Simulation summary

Compound, Symmetry, System, Method, Remark, Result, measured
CsCd2Zn2As3, P4mm, -, r2SCAN+rVV10, -, electron effective mass for density of states calculations 0.61 m₀; effective DOS Nc (T = 300 K) 1.2e+19 per cm³; energy of the next conduction band above the lowest one 0.82 eV; hole effective mass mp* 0.64 m₀; valence-band density-of-states effective mass 1.6 m₀; effective density of states in the valence band at 300 K 5.3e+19 per cm³, -
C18H18N2, #2, -, r2SCAN with spin–orbit coupling, -, SOC-induced valence-band spin splitting 0.00 meV; valence-band spin-splitting strength αv 0.00 eV Å; SOC-induced conduction-band spin splitting 0.00 meV; spin-splitting strength α in the conduction band 0.00 eV Å, -
AuSn, Pnma, -, r2SCAN, -, Au root mean square displacement (1D RMSD) at 298 K 0.120 angstrom; Sn root mean square displacement (1D RMSD) at 298 K 0.122 angstrom, -
Ca2PN3, Cmce, holes, HSE06 with spin–orbit coupling, -, thermopower at 600 K for a doping level of 1e+18 cm⁻³ 655 uV/K; thermopower at 600 K for a doping level of 1e+19 cm⁻³ 457 uV/K; thermopower at 600 K for a doping level of 1e+20 cm⁻³ 260 uV/K; thermopower at 600 K for a doping level of 1e+21 cm⁻³ 87 uV/K, -
MgRhPdZn, F-43m, "(110) surface, 6.4 Å film", r2SCAN, -, D(E) averaged from about 0.2 eV below to about 0.2 eV above EF 0.383 states/eV per atom, -
Au8InSn2(100) surface, #12, 7.4 Å slab, LDA, -, work function Φ 4.66 eV, -
Au2PtZn, #99, -, r2SCAN, -, D(E) averaged from about 0.4 eV below to about 0.4 eV above EF 0.284 states/eV per atom, -
Mg3P2, #206, "Sc_Mg center, under the most favorable growth conditions for the defect", r2SCAN with HSE06 band edges, further charges may be stable, formation energy (EF = Eg/2) 0.17 eV, -
BaGeF6(11-20) on an AlAs(110) substrate, -, -, r2SCAN+rVV10 with HSE06 band edges, -, VBM of BaGeF6 relative to AlAs -5.93 eV; CBM of BaGeF6 relative to AlAs 0.64 eV, -
Ag4Zn5, #139, "In_Zn center (next to 4 Ag and 8 Zn), on 1 of 15 sublattice sites", PBEsol, -, substitutional energy 0.40 eV, -
LaSc6Zr2, #187, -, r2SCAN, -, magnetic moment 0.37 μB/atom, -
Th2S5, Pbcn, "N on S's site, site 8d at 0.1 0.4 0.15", r2SCAN with HSE06 band edges, further charges may be stable, E(+3/+1) - E_VBM 0.10 eV; E_CBM - E(+3/+1) 2.64 eV; E(+1/0) - E_VBM 0.28 eV; E_CBM - E(+1/0) 2.46 eV; E(0/−1) - E_VBM 0.67 eV; E_CBM - E(0/−1) 2.06 eV, -
Al3AuSc3Si2, #189, -, r2SCAN, -, R(450 nm) 54 %; R(550 nm) 56 %; R(633 nm) 48 %; R(650 nm) 48 %, -
AuLa2Rh, #11, -, "Meep, on r2SCAN", -, wire grid polariser extinction ratio (ER) at 365 nm 27.8 dB; TM transmittance of the wire grid at 365 nm 67 %, -
Mg2TaAl5, I4/mmm, -, r2SCAN, -, Ta quadrupolar coupling magnitude 1136 MHz; highest NQR transition frequency for Ta 244 MHz, -
BaAg(SeO4)2, P-1, -, r2SCAN, -, B0 47 GPa, -
IrPt2Sc4Zn, #166, -, r2SCAN, -, V/N 17.6 Å3/atom, -
NaAsI3, C2/m, -, r2SCAN+rVV10, -, zz component of the Na electric-field-gradient tensor in its principal axis system 0.57 ×10²¹ V/m²; η of the EFG at Na 0.22; Na quadrupolar coupling magnitude 1.43 MHz; highest NQR transition frequency for Na 0.718 MHz; zz component of the As electric-field-gradient tensor in its principal axis system -22.6 ×10²¹ V/m²; η of the EFG at As 0.31, -
CuOTi3, #63, -, r2SCAN, -, magnetic moment 0.00 μB/atom, -
AlCo3Mn2, #65, -, PET-OMat-S (machine-learned potential), -, V/N 11.5 Å3/atom, -
amorphous Hf0.6Mg0.4O1.6 on GaN, -, -, r2SCAN with hybrid band edges, a learned potential made the glass, VBM of GaN relative to Hf0.6Mg0.4O1.6 1.296 eV, -
half-Heusler NiSbSc, #216, Te_Sb center, r2SCAN with HSE06 band edges, -, E(+1/0) - E_VBM 0.37 eV; E_CBM - E(+1/0) 0.03 eV, -
BaP10(011) surface, #36, "terminated by 2 P, with 2 P and Ba beneath", r2SCAN, -, work function Φ 4.47 eV, -
Ba2FNPb2Sr4, #65, -, r2SCAN+rVV10, -, V/N 30.4 Å3/atom, -
half-Heusler BiHoPt, -, p-type conduction, r2SCAN with spin–orbit coupling, "The undoped crystal's own electrons and holes change the coefficient by 10 μV/K or more up to 10¹⁹ per cm³ at 300 K, up to 10²⁰ at 600 K and up to 10²⁰ at 900 K, and the second set's often at heavier doping and lower temperature too. Those values, of which some even have their sign reversed, hang on the overlap, and on giving electrons and holes the same relaxation time. In the DFT code and without spin-orbit coupling, HSE06 gives these bands no gap", thermopower at 300 K for a doping level of 1e+18 cm⁻³ -62 uV/K; thermopower at 300 K for a doping level of 1e+19 cm⁻³ -46 uV/K; thermopower at 300 K for a doping level of 1e+20 cm⁻³ 43 uV/K, -
LuNaS2, #166, conduction electrons, r2SCAN with spin–orbit coupling, -, maximum S²σ/τ at 300 K 13 ×10¹⁰ W/(m K² s); maximum S²σ/τ at 600 K 36 ×10¹⁰ W/(m K² s); maximum S²σ/τ at 900 K 65 ×10¹⁰ W/(m K² s), -
SeSnTi, #129, -, r2SCAN, -, centre of gravity of the occupied Se 4p states with respect to the Fermi energy -3.74 eV, -
PbSnTe2, #160, "Te_Pb center, under the most favorable growth conditions for the defect", r2SCAN+rVV10 with HSE06 band edges, further charges may be stable, defect formation energy at the valence band maximum (q = 0) 0.08 eV, -
Bi2Cs2Rb2Zn, #166, -, r2SCAN+rVV10, without LO-TO splitting, top zone-centre optical mode 258 cm-1, -
HfSiO4, I41/amd, -3% uniaxial strain along [110], r2SCAN, -, lowest zone-centre optic mode frequency (negative when imaginary) 136.3 cm-1; mean phonon thermal conductivity κph at a temperature of 300 K 20.55 W m-1 K-1; κph(300 K) perpendicular to the c axis 20.24 W m-1 K-1; c-axis phonon thermal conductivity κph at T = 300 K 21.17 W m-1 K-1; average lattice thermal conductivity of the isotopically pure crystal at 300 K 20.69 W m-1 K-1, "unstrained HfSiO4 (I41/amd): thermal conductivity = 13.3 W/(m K) (polycrystal, 97.6% dense, 303 K, laser flash and hot disk), thermal conductivity = 11 W/(m K) (polycrystal, 295 K)"
O7Sr2V2, #2, evaluated at temperature T = 300 K, r2SCAN, -, "lattice thermal conductivity along the a axis within a single 100 nm grain 1.8 W m-1 K-1; lattice thermal conductivity κL of an individual 100 nm crystallite along the b axis 1.4 W m-1 K-1; single-grain lattice thermal conductivity κl (c axis, 100 nm grain) 1.4 W m-1 K-1", -
CuNa6S4, #186, -, r2SCAN, -, V/N 20.8 Å3/atom, -